Calculated properties

R-3c Zr3O(10-11) on P-43m Cu3TaS4(100) was studied in r²SCAN+rVV10, where its minimum interfacial distance equals 2.52 angstrom and its interface dipole equals -2.28 eV.
SrCu2Sb2 [P4/nmm] was studied in DFT-r2SCAN, where its density equals 6.79 g/cm³.
MnCoB3 [Cmcm] was studied in DFT-r2SCAN, where its average Bader volume of Mn equals 8.1 Å^3, its average Bader volume of Co equals 9.0 Å^3 and its average Bader volume of B equals 7.1 Å^3.
Na2CaCeF8 [I-4m2] was studied in r²SCAN+SOC, where its VB spin splitting equals 0.00 meV and its spin-splitting energy ΔE (CB) equals 1 meV.
SrPd6As4 [P-6m2] was studied in DFT-r2SCAN, where its intensity reflection coefficient at 450 nm equals 40 %, its intensity reflection coefficient at 550 nm equals 47 %, its intensity reflection coefficient at 633 nm equals 55 % and its intensity reflection coefficient at 650 nm equals 56 %.
Within DFT-r2SCAN, Heusler Ru2TiSn is found to have a K/G of 1.83, a longitudinal sound velocity of 6.23 km s⁻¹, a transverse acoustic velocity of 3.50 km s⁻¹, a Debye sound velocity vD of 3.90 km s⁻¹, a Debye characteristic temperature of 468 K and a κph,min of 1.2 W/m·K.
Cs8Au5H [I-4] was studied in DFT-r2SCAN, where its calculated band gap with SOC equals 0.00 eV.
Within HSE06+D3(BJ), HfTiS4 [P-3m1] (2 + 2 superlattice) is found to have a calculated band-gap energy of 0.56 eV.
Within r²SCAN+rVV10, Cu3Al(100) on LaPb3(110) is found to have a work of separation (WoS) of 1.85 J/m^2, a minimum interfacial distance of 2.66 angstrom and a junction contact potential of 1.66 eV.
SrCo4O8 [C2/m] was studied in r²SCAN+U, where its magnetic moment per atom equals 0.00 μB/atom.
Within EAM (force field), Ti3Cu4 [I4/mmm] (-2.4% biaxial strain in the (001) plane) (remark: doubtful: it relaxed to a cell whose proportions differ from the given one's by over 8%) is found to have a mean atomic volume of 14.3 A^3/atom. When unstrained Ti3Cu4 (I4/mmm) is measured, the volume is 13.86 Å³/atom (diffraction).
PbTiO3 [P2/c] was studied in DFT-r2SCAN, where its electron band mass equals 1.20 m₀.
Ba12RhPt5 [C2/m] was studied in r²SCAN+rVV10, where its elastic shear modulus equals 6.4 GPa, its modulus of elasticity in tension equals 17.0 GPa, its transverse contraction ratio equals 0.32, its density equals 5.74 g/cm³, its bulk modulus −V(∂P/∂V) equals 14.0 GPa and its elastic anisotropy (universal index) equals 2.9.
Within DFT-r2SCAN, Pd3Hg [I4/mmm] is found to have a Drude plasma energy ħΩ_p of 4.59 eV, a vF,rms of 4.73 ×10⁵ m/s, a ρλ of 13.1 ×10⁻¹⁶ Ω m², a min. plasma freq. of 4.04 eV, a maximum plasma frequency of 4.84 eV and an electrical resistivity times electron mean free path (ρ·λ) for transport along the best axis of 11.5 ×10⁻¹⁶ Ω m².
Fr3AuSi4 [Pmmn] was studied in DFT-r2SCAN, where its average Bader volume of Fr equals 46.1 Å^3, its average Bader volume of Au equals 31.2 Å^3 and its average Bader volume of Si equals 31.5 Å^3.
Within rev-vdW-DF2, In3SbTe2 [Immm] is found to have a lowest zone-center optical phonon frequency (negative if imaginary) of 35.63 1/cm.
hexagonal Co(0001)/AlInAs2(100) [zincblende (110)] was studied in r²SCAN+rVV10 with HSE06 band edges (remark: this method failed a lab check: a barrier's change between two metals on one substrate), where its n-type SBH equals 0.47 eV and its p-type SBH equals 0.92 eV.
Within vdW-DF3-opt2, Ba2PdCu [P63/mmc] is found to have a magnetic moment per atom of 0.00 μB/atom.
hexagonal CrSi2 (-3.6% uniaxial strain along [0001]) was studied in DFT-r2SCAN, where its strain energy per atom equals 21.22 meV/atom and its uniaxial stress (tension positive) equals -16.80 GPa.
Within DFT-r2SCAN, BaAu3Ga4 [P4/mmm] is found to have a Fermi-level density of states g(EF) in the presence of SOC of 0.36 per eV per atom.
The P(S) defect (site 2 of 4) in NbWV2S8 [Imm2] (1 in 16) was studied in PET-OMat-S (machine-learned potential) (remark: doubtful: it includes the strain energy of another functional's geometry), where its substitution energy equals 1.05 eV.
Within DFT-r2SCAN, Ca2Fe5B4 [Fmmm] is found to have a volume dependence of the magnetic moment, ∂ln m/∂ln V of 2.47 and a bulk modulus −V(∂P/∂V) of 118 GPa.
FeSi2 [Cmce] was studied in BLYP, where its spin moment per Fe atom equals 0.00 μ_B.
CaYAu2In4 [Amm2] was studied in DFT-r2SCAN, where its average Bader volume of Ca equals 14.5 Å^3, its average Bader volume of Y equals 17.6 Å^3, its average Bader volume of Au equals 27.9 Å^3 and its average Bader volume of In equals 24.3 Å^3.